Simulation summary

Task: estimate the TASK result for trirutile-type MgTa2O6 ((001) biaxial strain, ε = -3%).
Answer: computed minimum vertical band gap 4.280 eV
In experiments on unstrained MgTa2O6 (P42/mnm), the band gap is 4.28 eV (absorption edge in optical transmission).

Q: What does PET-OMat-S (machine-learned potential) give for NiS2 (Pnnm) (on the lattice of NiSe2)?
A: The minimum optical phonon frequency ω_min at the Γ point (imaginary modes negative) is 89.20 cm⁻¹.

Q: What does r2SCAN+rVV10 give for Na2TlIrCl8 (P2/m)?
A: The first-neighbor distance r(Ir–Cl) is 2.34 Å, the first-neighbor distance r(Tl–Cl) is 2.54 Å and the first-neighbor distance r(Na–Cl) is 2.67 Å.

Q: What does HSE06 give for In2AlGaS4 (I-42m)?
A: The minimum optical phonon frequency ω_min at the Γ point (imaginary modes negative) is -59.00 cm⁻¹.

Q: What does r2SCAN with HSE06 band edges give for an aluminum substitutional on scandium (Al_{Sc}) in cubic ScF3?
A: The (+1/0) donor level above the valence band is 2.15 eV and the (+1/0) donor level below the conduction band is 6.65 eV.

Task: estimate the r2SCAN result for a cadmium substitutional on aluminum (Cd_{Al}) in NbRuAl2 (P4/mmm) (Cd doping level: 12.5%).
Answer: near-Fermi-level density of states (DOS, window half-width ≈ 0.4 eV) 0.539 states/eV per atom

Q: What does the RPA on the volume (on r2SCAN's orbitals) give for ZrCu5 (F-43m)?
A: The RPA atomic volume is 13.34 A^3/atom.

Task: estimate the r2SCAN result for MgHfIrCu (F-43m).
Answer: imaginary dielectric function ε2 (interband only) at 3 eV 14 and imaginary dielectric function ε2 (interband only) at 5 eV 11

Task: estimate the r2SCAN+rVV10 result for Sr11InSb9 (Iba2).
Answer: electron band mass 1.60 m₀

Q: What does r2SCAN give for RbK2(CO3)2 (R-3m)?
A: The luminous transmittance of a 10 nm thick film is 95 %, the hyperbolic spectral bandwidth Δ(ħω) is 0.10 eV and the interband ε2 averaged over 800–2500 nm is 0.08.

Q: What does r2SCAN give for V2Pd8Si (Immm)?
A: The number of electrons in occupied 3d states per V atom is 3.7, the vanadium 3d band centre (filled states only, Fermi level at zero) is -2.01 eV, the number of electrons in occupied 4d states per Pd atom is 9.3, the palladium 4d band centre (filled states only, Fermi level at zero) is -3.37 eV, the number of electrons in occupied 3p states per Si atom is 2.7 and the silicon 3p band centre (filled states only, Fermi level at zero) is -4.51 eV.

Task: estimate the r2SCAN result for Zr5Ru4Zn (P4/mmm).
Answer: imaginary dielectric function ε2 (interband only) at 3 eV 18 and imaginary dielectric function ε2 (interband only) at 5 eV 13

Q: What does r2SCAN+rVV10 give for Sr4AlP4 (P42/nmc)?
A: The bulk modulus B0 is 52 GPa.

Task: estimate the r2SCAN result for CmZnPO (R-3m).
Answer: mean Bader volume per curium atom 18.3 Å^3, average Bader volume of Zn 13.2 Å^3, average Bader volume of P 23.9 Å^3 and average Bader volume of O 13.8 Å^3

Q: What does r2SCAN give for ordered Hf0.25Zr0.75N (Pm-3m)?
A: The ρ_calc is 8.85 g cm⁻³, the energy relative to competing phases is 40 meV atom⁻¹, the crystal binding energy relative to isolated atoms is 7.25 eV per atom and the total DOS at the Fermi energy is 0.32 per eV per atom.

Task: estimate the HSE06+SOC result for the interface of InGaP (In fraction 0.25) with Al0.6875Ga0.3125As0.1875P0.8125 grown on GaP(001).
Answer: CBO (Al0.6875Ga0.3125As0.1875P0.8125 − In0.25Ga0.75P) -0.345 eV, VBO (In0.25Ga0.75P − Al0.6875Ga0.3125As0.1875P0.8125) 0.350 eV, computed band gap Eg of In0.25Ga0.75P 2.022 eV and computed band gap Eg of Al0.6875Ga0.3125As0.1875P0.8125 2.027 eV